Within HSE12s, Sn3Si6C (space group Imm2, No. 44) is found to have an atomic volume of 21.6 Å3/atom. SrPd2Ga (space group R-3m) was studied in DFT (r2SCAN), where its atomic volume equals 19.4 Å3/atom. TiZrThO6 (space group Cm, No. 8) (-0.8% [100] uniaxial strain) was studied in DFT-PBEsol, where its atomic volume equals 13.6 Å3/atom. Within DFT (r2SCAN), ZrPd5Al (space group P4/mmm) is found to have an atomic volume of 16.0 Å3/atom. Hg2RbSe2I (space group Cmcm, No. 63) was studied in r²SCAN+rVV10, where its atomic volume equals 37.5 Å3/atom. Within DFT (r2SCAN), strontium aluminosilicate (SrAl2Si2O8) (space group C2/c, No. 15) is found to have an atomic volume of 13.5 Å3/atom. GaGe8As (space group Imm2, No. 44) was studied in DFT (r2SCAN), where its atomic volume equals 22.9 Å3/atom. Li3TiV4O8 (space group C2/m) was studied in r²SCAN+U, where its atomic volume equals 9.2 Å3/atom. Within hybrid DFT (HSE06), Pb2AgLiI6 (space group R3, No. 146) (under an applied pressure of 4 GPa) is found to have an atomic volume of 33.1 Å3/atom. Within DFT (r2SCAN), titanium aluminum carbide 312 (Ti3AlC2) (space group P63/mmc, No. 194) is found to have an atomic volume of 12.7 Å3/atom. KCu2Cl3 (space group Immm) was studied in r²SCAN+rVV10, where its atomic volume equals 21.3 Å3/atom. ScLiC (space group F-43m, No. 216) (+1% [111] uniaxial strain) was studied in PET-OMat-S (machine-learned potential), where its atomic volume equals 12.6 Å3/atom. ReBi3O8 (space group Ia-3, No. 206) was studied in hybrid DFT (HSE06), where its atomic volume equals 14.2 Å3/atom. aluminum monotelluride (AlTe) (space group P63/mmc, No. 194) was studied in r²SCAN+rVV10, where its atomic volume equals 31.4 Å3/atom. CuSnSeF (space group P4/nmm) was studied in DFT (r2SCAN), where its atomic volume equals 17.7 Å3/atom. Within DFT-PBEsol, Sc3K3TeSe5 (space group Cm, No. 8) is found to have an atomic volume of 26.3 Å3/atom. Within hybrid DFT (HSE06), RhCuS2 (space group P-3m1, No. 164) is found to have an atomic volume of 15.2 Å3/atom. Within r²SCAN+rVV10, LaPO4 (space group Cmcm) (no spin) is found to have an atomic volume of 13.8 Å3/atom. In the lab, LaPO4 (P21/c) shows a volume of 12.74 Å³/atom (diffraction). Within DFT (LDA), stannite-type CdCu2SiTe4 (+3% equibiaxial strain in (110)) is found to have an atomic volume of 28.0 Å3/atom. InNi6Mo (space group P4/mmm, No. 123) was studied in DFT-PBEsol, where its atomic volume equals 11.9 Å3/atom. Within DFT-PBEsol, TlZr5 (space group Cmmm, No. 65) (+0.8% equibiaxial strain in (010)) is found to have an atomic volume of 22.0 Å3/atom. GaAlTiCd (space group Pmmm, No. 47) (1/1 superlattice) was studied in DFT (LDA), where its atomic volume equals 15.9 Å3/atom. Within DFT (r2SCAN), PdZr4N2 (space group Cmcm, No. 63) is found to have an atomic volume of 15.7 Å3/atom. Within DFT (r2SCAN), Nb4B3C2 (space group Cmcm) is found to have an atomic volume of 10.6 Å3/atom. Experiment gives it a volume of 10.55 Å³/atom (diffraction). Within r²SCAN+rVV10, Bi2SmTl3Se6 (space group C2/m, No. 12) is found to have an atomic volume of 29.6 Å3/atom. Within hybrid DFT (HSE06), Sr2HgAsSb (space group Cmc21) (+1% biaxial strain in the (001) plane) is found to have an atomic volume of 31.7 Å3/atom. TiCu3 (space group Pmmn) was studied in DFT-PBEsol, where its atomic volume equals 12.4 Å3/atom. Within DFT (r2SCAN), In3AgCu2Mg8 (space group Cmmm, No. 65) is found to have an atomic volume of 20.6 Å3/atom. Cu3Zn4 (space group I4/mmm, No. 139) was studied in DFT-PBEsol, where its atomic volume equals 12.6 Å3/atom. Within DFT (r2SCAN), ordered CdS0.5Te0.5 (space group P4/mmm, No. 123) is found to have an atomic volume of 24.5 Å3/atom. InAl3As4 (space group Pmm2) was studied in DFT-PBEsol, where its atomic volume equals 24.0 Å3/atom. Within DFT-PBEsol, BeAl2Te4 (space group I-4) is found to have an atomic volume of 28.1 Å3/atom.